First-principles data

DyAgZrS4 (Imma)
functional: r²SCAN shifted to the HSE06 gap
zero-frequency electronic refractive index: 2.68
ε∞: 7.16
refractive index n (λ = 589 nm): 3.00
long-wavelength birefringence: 0.059
birefringence (λ = 589 nm): 0.047
threshold energy for direct absorption of 1 per micrometer: 1.70 eV

Sc3Ni3Ga (Cmcm), (130) face, NSP calculation
functional: r²SCAN
work function: 3.8 eV

Sr6ScGa(BO3)6 (R-3)
functional: r²SCAN
Fröhlich α (electrons): 17.1
Fröhlich electron-phonon coupling parameter for holes: 12.8
mean longitudinal optical phonon energy: 59 meV

MnCu4In (F-43m)
functional: r²SCAN+rVV10
density of states within about 0.2 eV of the Fermi energy: 0.319 states/eV per atom
spin polarization near the Fermi level: 28.30 %
maximum atom-resolved spin moment: 4.282 Bohr magnetons
measured: MnCu4In (P63mc): ordered moment = 4.5 μB (for Mn, at 22 K, by neutron diffraction)

Ba4Nb2O9 (P63/m), (0001) face, terminated by half a layer of Ba, with 3 O beneath
functional: r²SCAN
outward displacement of the outermost Ba atoms relative to the slab centre: -0.31 Å

Sc7Ni2S2 (Imm2)
functional: r²SCAN
magnetic moment per atom: 0.1 μB/atom

Li3Hg (Fm-3m)
functional: r²SCAN
G-modulus: 8.6 GPa
Young's modulus: 23.3 GPa
Poisson's ratio: 0.36
ρ_calc: 5.35 g/cm3
bulk modulus under hydrostatic loading: 27.1 GPa
universal anisotropic index: 12

VNi2Ga (I4/mmm), W substituting for V, 1 in 8
functional: HISS
remark: doubtful: it relaxed to a cell whose proportions differ from the given one's by over 8%
density of states within about 0.4 eV of the Fermi energy: 0.404 states/eV per atom

CoCu4Sn (F-43m)
functional: AM05+SOC
remark: not the ground state
calculated bandgap energy: 0.0 eV

CeNF (P4/nmm)
functional: HSE
calculated bandgap energy: 2.5 eV

Ti3W(PO4)6 (R3), chlorine incorporated on the oxygen sublattice, Wyckoff site 9b, x = 0.18, y = 0.72, z = 0.83
functional: r²SCAN with HSE06 band edges
remark: further charges may be stable
ZPL energy for hole capture by the 0 charge state: 2.90 eV
Franck–Condon relaxation energy on hole trapping by the 0 charge state: 0.81 eV
mean energy of the phonons coupled to hole capture by a centre of charge 0: 114 meV
Huang–Rhys factor S (lower bound, hole capture, q = 0): 7.1
crossing-point barrier for nonradiative multiphonon hole capture by the center in charge state 0: 1.33 eV
luminescence band maximum for radiative capture of a hole by the defect with charge 0: 2.08 eV

U2Cr30P19 (P-6)
functional: r²SCAN
electronic density of states N(EF) with SO coupling: 0.56 per eV per atom

AgScCr2O8·2H2O (P-1)
functional: r²SCAN
band center of the strongest IR absorption: 3464 cm-1
intensity of the strongest infrared line: 6327 km/mol
total intensity of the IR-active modes: 20859 km/mol
highest polar LO phonon frequency: 3527 cm-1

K2TeO3 (P-3)
functional: r²SCAN+rVV10
G-modulus: 16 GPa
Young's modulus: 42 GPa

Cu2CdIn2Se5 (Cm)
functional: r²SCAN + spin-orbit coupling
remark: The undoped crystal's own electrons and holes change the coefficient by 10 μV/K or more up to 10¹⁹ per cm³ at 300 K, up to 10²⁰ at 600 K and up to 10²⁰ at 900 K, and the second set's often at heavier doping and lower temperature too. Those values, of which some even have their sign reversed, hang on the gap, and on giving electrons and holes the same relaxation time. r2SCAN can close a real gap. HSE06 gives these bands a gap of 0.58 eV
Seebeck coefficient at zero doping and 300 K with 1/τ(E) ∝ DOS(E): -47 μV/K
Seebeck coefficient at zero doping and 600 K with 1/τ(E) ∝ DOS(E): -38 μV/K
Seebeck coefficient at zero doping and 900 K with 1/τ(E) ∝ DOS(E): -36 μV/K

RbCaGaF6 (Imma)
functional: HSE
calculated bandgap energy: 8.3 eV

In2Te5(I)
functional: HSE06 + spin-orbit coupling
undoped Seebeck coefficient at 600 K: -251 μV/K
undoped Seebeck coefficient at 900 K: -199 μV/K

LuZn2 (Imma)
functional: r²SCAN
L*: 80
CIELAB red-green coordinate a*: 1
color parameter b*: 13
chroma (C*ab): 13

AgSn2GeSe4 (P2/m)
functional: r²SCAN
intraband plasma frequency: 3.51 eV
√⟨v_F²⟩: 6.38 ×10⁵ m/s
product of electrical resistivity ρ and carrier mean free path λ: 26.4 ×10⁻¹⁶ Ω m²
minimum plasma energy ħω_p: 3.30 eV
largest intraband plasma frequency: 3.85 eV
product of resistivity and electron mean free path along the most favourable axis: 21.7 ×10⁻¹⁶ Ω m²

Mn5O8 (C2/m)
functional: r²SCAN+U
me* at 13° from the ab-plane normal: 1.4 m0
electron m* (∥ b): 1.9 m0
conduction-band effective mass at 13° from the a axis: 3.8 m0

MgAu2SiTe4 (I-42m)
functional: DFT-LDA
remark: doubtful: it includes the strain energy of another functional's geometry
formation enthalpy: -0.2 eV/atom

NiSc (Pm-3m)
functional: HISS
V/N: 16 Å^3/atom
measured: volume = 15.94 Å³/atom (diffraction)

Ag2CuPO4 (P1)
functional: HSE06 + spin-orbit coupling
undoped thermopower at 900 K with ∇T along the direction of best electrical conduction: -692 μV/K
undoped Seebeck coefficient along the second-best conducting direction at 900 K: -576 μV/K
Seebeck coefficient S of the undoped material at 900 K along the principal axis of lowest conductivity: -616 μV/K

Ti2Co2Sn (R-3m)
functional: r²SCAN
intraband plasma frequency: 3.41 eV
√⟨v_F²⟩: 3.26 ×10⁵ m/s
product of electrical resistivity ρ and carrier mean free path λ: 14.5 ×10⁻¹⁶ Ω m²
minimum plasma energy ħω_p: 3.29 eV
largest intraband plasma frequency: 3.48 eV
product of resistivity and electron mean free path along the most favourable axis: 13.4 ×10⁻¹⁶ Ω m²

AlIn5Sb6 (P31m)
functional: HSE
hole effective mass (harmonic mean over directions): 0.098 m0
enthalpy of mixing ΔH_mix from the P63mc end members InSb and AlSb: 2.041 meV/atom

BPO4 (F-43m)
functional: r²SCAN
calculated min. direct gap: 6.526 eV

2H-YCuO2 (P63/mmc)
functional: TM
formation enthalpy: -2.4 eV/atom

CaCu2Bi2O4Se2 (I4/mmm), neutral Bi vacancy, 33-atom cell, from the pure elements
functional: PET-OMat-S (machine-learned potential)
remark: doubtful: it includes the strain energy of another functional's geometry
formation enthalpy: 6.4 eV

MnAlW2O8 (Pc)
functional: r²SCAN+U and HSE06
max. thickness-shear k²: 1.2 %
maximum effective transverse piezoelectric coefficient e31,f: 0.37 C/m2
largest piezoelectric energy harvesting (PEH) figure of merit: 0.82 GPa

corundum-type Rh2O3
functional: r²SCAN
remark: without LO-TO splitting
highest-frequency Γ mode without LO–TO splitting: 627 cm-1

NpOsPN (P4/nmm)
functional: r²SCAN
magnetic moment per atom: 0.7 μB/atom

Hf2CoP (P21/m)
functional: r²SCAN
Re(ε) at 633 nm: 3.1
imaginary permittivity ε″ at 633 nm: 15